1. monoclinic GeP (C2/m, #12): PBE formation energy per atom 0.0 eV/atom; vs measured: formation enthalpy -21 kJ/mol, or -0.109 eV/atom (298.15 K)
2. B3KO6Zn (P-1, #2): r2SCAN (remark: without LO-TO splitting) ω_max(Γ) 1471 1/cm
3. amorphous Hf61Si39 oxide: r2SCAN+rVV10 (remark: a learned potential made the glass) harmonic vibrational heat capacity per unit mass at 500 K 0.418 J/g·K, harmonic vibrational heat capacity per unit mass at 600 K 0.438 J/g·K
4. NbOSc3 (Pm-3m, #221): r2SCAN bare plasma frequency ωpl 3.66 eV, Fermi velocity vF (rms) 3.25 ×10⁵ m/s, ρ0 × λ 13.0 ×10⁻¹⁶ Ω m², transport spin polarization Pt -9 %
5. IrO6Sc3 (R-3, #148): r2SCAN volume 12 A^3/atom
6. CaO6Pt3 (Cmmm, #65): r2SCAN net magnetization 0.0 Bohr magnetons per atom
7. 4H-SiC (P63mc), -3.6% biaxial strain in the (0001) plane: PET-OMat-S (machine-learned potential) volume 10 A^3/atom; vs measured: unstrained SiC (51-layer polytype, R3m): volume 10.34 Å³/atom (diffraction)
8. KSbSr (P4/nmm, #129): MVS electron band mass 0.67 mₑ
9. ScSi2Ti (Amm2, #38): r2SCAN maximum ρλ over the transport axes 31.2 ×10⁻¹⁶ Ω m²
10. Y4SbAs2Se (P2/m): r2SCAN+rVV10 elastic constant C11 147 GPa, elastic constant C12 38.8 GPa, elastic constant C13 52.8 GPa, elastic constant C22 145 GPa, elastic constant C23 53.1 GPa, elastic constant C33 130 GPa
11. Ba2CdS5U (Cmc21, #36): HSE06 calculated bandgap energy 2.1 eV
12. BaBi2F12 (P1, #1): r2SCAN+rVV10 effective hole mass along a direction 12 degrees from the crystallographic b axis 12 mₑ, effective hole mass along a direction tilted 25° from the normal to the b–c plane 25 mₑ
13. P7Pd9Zr5 (011) surface (Amm2, #38), terminated by P over Pd: r2SCAN vacuum work function 4.0 eV
14. Ag12Au2In5 (100) surface (C2/m, #12), 13.1 Å film: HSE06 vacuum work function 4.2 eV
15. Cs2I6Te (Fm-3m, #225): r2SCAN+rVV10 NN Te–I separation 2.94 Å, NN Cs–I separation 4.13 Å
16. C18H12N2NiO4 (C2/m): r2SCAN+rVV10 mean Bader effective charge QB of N -1.31 e, mean Bader effective charge QB of H 0.09 e, mean Bader effective charge QB of Ni 1.33 e, mean Bader effective charge QB of C 0.29 e, mean Bader effective charge QB of O -1.25 e